PET-MAD-S 1.6 (machine-learned potential) predicts that BeS$_{6}$Zn$_{5}$ [No. 156] has a G$_{Hill}$ of 36.35 GPa, a VRH Young's modulus of 94.39 GPa, an elastic stiffness constant C$_{11}$ of 126.4 GPa, an elastic stiffness constant C$_{12}$ of 56.97 GPa, an elastic stiffness constant C$_{13}$ of 44.26 GPa and an elastic stiffness constant C$_{33}$ of 159.5 GPa.

DFT (r2SCAN) predicts that C$_{2}$GaNb$_{4}$ [No. 194] (spin-orbit: if heavy) has a r2SCAN resistivity of a square wire of width 8 nm at room temperature, including any spin-orbit correction of 28.2 μΩ cm.

DFT (r2SCAN) gives Ge$_{4}$La$_{3}$Rh$_{4}$ [No. 71] (remark: metallic, and in good metals electrons carry most of the heat) a bulk/shear modulus ratio of 2.75, a compressional wave velocity of 4.62 km/s, a transverse sound velocity of 2.29 km/s, a v$_{m}$ of 2.57 km/s, a Θ$_{D}$ of 279 K and an amorphous limit of the lattice thermal conductivity of 0.68 W m⁻¹ K⁻¹.

r2SCAN+rVV10 gives cubic Laves phase ScNi$_{2}$ (111)/tetragonal LaCuOSe (101) (remark: this method failed a lab check: work of separation) a separation work of 2.34 J m-2.

r2SCAN+rVV10 predicts that a neutral tellurium monovacancy in Al$_{2}$Te$_{4}$Zn [No. 82] (under tellurium-rich conditions) has a defect formation energy without geometry optimisation of 3.85 eV and a ΔM$_{net}$ of 0.0 μ_B.

DFT (r2SCAN) gives Rh$_{3}$Sn$_{2}$Sr [No. 191] a DOS at the Fermi level of 0.34 per eV per atom.

rMS-RPBEl predicts that the (100) surface of MgHf2Ni2 [P4/mbm] (7.2 Å film) has an electron work function of 3.82 eV.

DFT (r2SCAN) gives In2Ta3S6 [R32] a mean ε2 over 800–2500 nm (interband only, no Drude term) of 1.8.

r2SCAN+rVV10 predicts that Cl$_{6}$CsNaPb [No. 149] has a Cs 5p orbital occupancy per atom of 6.0, an occupied Cs 5p band center relative to the valence band maximum of -5.57 eV, a Pb 6s orbital occupancy per atom of 1.3, an occupied Pb 6s band center relative to the valence band maximum of -7.40 eV, a Pb 6p orbital occupancy per atom of 1.6 and a Cl 3p orbital occupancy per atom of 5.5.

r2SCAN with HSE06's shift predicts that glassy As$_{30}$Ge$_{20}$Te$_{39}$S$_{11}$ (remark: a learned potential made the glass) has an index of refraction at 1550 nm of 3.816.

r2SCAN+rVV10 gives ErK$_{4}$S$_{8}$Tb$_{3}$ [No. 166] a nearest-neighbour Er–S distance of 2.74 Å, a nearest-neighbour Tb–S distance of 2.76 Å and a nearest-neighbour K–S distance of 3.16 Å.

DFT (r2SCAN) predicts that C$_{2}$Hf$_{4}$N [No. 12] has a ρ of 12.86 g/cm3, a decomposition energy (negative if stable) of 96 meV atom⁻¹, an E$_{coh}$ of 7.69 eV per atom and a Fermi-level density of states of 0.31 per eV per atom.

r2SCAN+rVV10 and r2SCAN gives ordered Cd$_{0.5}$Zn$_{0.5}$Te [No. 8] (remark: signs depend on the cell's orientation) a piezoelectric strain tensor component d$_{11}$ of 0.4 pC/N, a piezoelectric strain tensor component d$_{12}$ of 0.5 pC/N, a piezoelectric strain tensor component d$_{13}$ of -0.1 pC/N, a piezoelectric strain tensor component d$_{15}$ of -2.1 pC/N, a piezoelectric strain tensor component d$_{24}$ of 2.1 pC/N and a piezoelectric strain tensor component d$_{26}$ of 2.5 pC/N.

r2SCAN+rVV10 gives Br$_{4}$OW [No. 79] (calculated at 600 K) a frequency ω at which the normalized cumulative κ$_{L}$ reaches 50% of 63 1/cm and a frequency ω at which the normalized cumulative κ$_{L}$ reaches 90% of 831 1/cm.

SevenNet-0 (machine-learned potential) predicts that AsBiOS$_{2}$ [No. 46] has a lowest zone-centre optic mode frequency (negative when imaginary) of -184.8 1/cm.

DFT (r2SCAN) gives GeInPdPt$_{4}$ [No. 123] an average atomic basin volume of palladium from Bader analysis of 15.5 Å^3, an average atomic basin volume of platinum from Bader analysis of 18.6 Å^3, an average atomic basin volume of indium from Bader analysis of 13.3 Å^3 and an average atomic basin volume of germanium from Bader analysis of 10.8 Å^3.

r2SCAN + SOC gives holes in Rb2PtI6 [Fm-3m] (remark: The undoped crystal's own electrons and holes change the coefficient by 10 μV/K or more up to 10¹⁹ per cm³ at 600 K and up to 10²⁰ at 900 K, and the second set's often at heavier doping and lower temperature too. Those values, of which some even have their sign reversed, hang on the gap, and on giving electrons and holes the same relaxation time. r2SCAN usually makes a gap too narrow. HSE06 gives these bands a gap of 0.91 eV) a maximum power factor per unit relaxation time (PF/τ) at room temperature of 11 ×10¹⁰ W/(m K² s), a maximum power factor per unit relaxation time (PF/τ) at 600 K of 30 ×10¹⁰ W/(m K² s) and a maximum power factor per unit relaxation time (PF/τ) at 900 K of 41 ×10¹⁰ W/(m K² s).

DFT (r2SCAN) gives B$_{2}$Nb [No. 191] (in the WB$_{2}$ lattice) a Θ$_{D}$ (elastic) of 898.5 K. In experiments on unstrained B2Nb (P6/mmm), the Debye temperature is 846 K (polycrystal, calorimetric, low-temperature specific heat).

MACE-MPA-0 (machine-learned potential) gives In4P3Sb [P3m1] an elastic stiffness constant C$_{44}$ of 20.15 GPa, a Poisson's ratio (Hill) of 0.328, a H$_{V}$ (empirical estimate) of 3.303 GPa, a speed of sound (longitudinal, polycrystalline) of 4.193 km/s, a polycrystalline transverse sound velocity of 2.122 km/s and a Θ$_{D}$ (elastic) of 231.0 K.

PBEsol+DMFT predicts that CoGe$_{2}$Si$_{2}$W [No. 123] has a largest local d moment surviving at long times in the paramagnet of 0.111 μ_B and a largest instantaneous d-electron local moment of 1.361 μ_B.

r2SCAN+U gives a random solid solution of LaTi$_{0.125}$Sc$_{0.875}$O$_{3}$ [No. 62] a V/N of 13.2 Å³ per atom.

r2SCAN+D3(BJ) predicts that C$_{7}$H$_{10}$O$_{5}$ [No. 4] has a theoretical VBM–CBM gap of 4.98 eV.

hybrid DFT (HSE06) gives Ga$_{2}$Ge$_{2}$Sr [No. 164] a theoretical VBM–CBM gap of 0.00 eV.

r2SCAN+rVV10 gives glassy C$_{42}$B$_{33}$H$_{25}$ (2.004 g/cc) (remark: a learned potential made the glass) a harmonic lattice specific heat C$_{V}$ at 500 K of 1.70 J g⁻¹ K⁻¹ and a harmonic lattice specific heat C$_{V}$ at 600 K of 1.91 J g⁻¹ K⁻¹.

r2SCAN+rVV10 gives UCl3F [C2/m] (remark: without LO-TO splitting) a highest-frequency Γ mode without LO–TO splitting of 443 1/cm.

DFT (r2SCAN) gives BaINiO$_{6}$ [No. 149] a magnitude of C$_{Q}$(Ni) of 36.8 MHz, a Ni NQR frequency ν$_{NQR}$ (highest line) of 18.6 MHz, a principal component of the electric field gradient at the iodine site of 2.05 ×10²¹ V/m², an EFG asymmetry (I) of 0.31, a magnitude of C$_{Q}$(I) of 34.2 MHz and an I NQR frequency ν$_{NQR}$ (highest line) of 10.1 MHz.

r2SCAN with HSE06 band edges predicts that an interstitial hydrogen atom in B$_{6}$Ge$_{2}$O$_{16}$Sr$_{3}$ [No. 2] has a charge-state transition level (+1/-1) referenced to the VBM of 3.81 eV and a charge-state transition level (+1/-1) under the CBM of 2.80 eV.

DFT (r2SCAN) predicts that Mg3Pt2Au [P4/mmm] has a λ of 0.22, a relative contribution of the three lowest phonon branches to λ of 52 %, a superconducting transition temperature of 0.00 K, a superconducting Tc from anisotropic theory of 0.00 K, a γ (with electron-phonon mass enhancement) of 4.1 mJ/(K² mol of formula units) and a spin-summed density of states at the Fermi energy of 0.24 per eV per atom.

DFT (r2SCAN) gives Cu$_{2}$GePdSe$_{4}$ [No. 121] a DOS at the Fermi level of 0.58 per eV per atom.

r2SCAN+U gives F$_{4}$FeK [No. 62] a Néel temperature T$_{N}$ of 145 K, a mean-field transition temperature T$_{MF}$ of 347 K, a paramagnetic Curie temperature θ$_{p}$ of -353 K, a magnon bandwidth W of 36 meV and a maximum magnon propagation speed of 16 km/s. Measurements on F4FeK (phase not stated) find a Néel temperature of 137 K (Mössbauer and neutron diffraction) and a Curie-Weiss temperature of -250 K (approximate value).

r2SCAN and r2SCAN+rVV10 gives Ag$_{2}$SiTe$_{3}$ [No. 36] (remark: signs depend on the cell's orientation) a Pockels tensor component r$_{33}$ (electronic part) of -7.87 pm/V, a Pockels tensor component r$_{51}$ (electronic part) of 4.18 pm/V, a Pockels tensor component r$_{13}$ (electronic part) of 4.81 pm/V, a Pockels tensor component r$_{23}$ (electronic part) of 4.09 pm/V and a Pockels tensor component r$_{42}$ (electronic part) of 3.48 pm/V.

BEEF-vdW predicts that a (100)-oriented ordered Zr$_{0.5}$Ti$_{1.5}$Ge surface [No. 107] (7.4 Å thin film) has an electronic density of states near the Fermi level (within about 0.2 eV) of 1.451 states/eV per atom.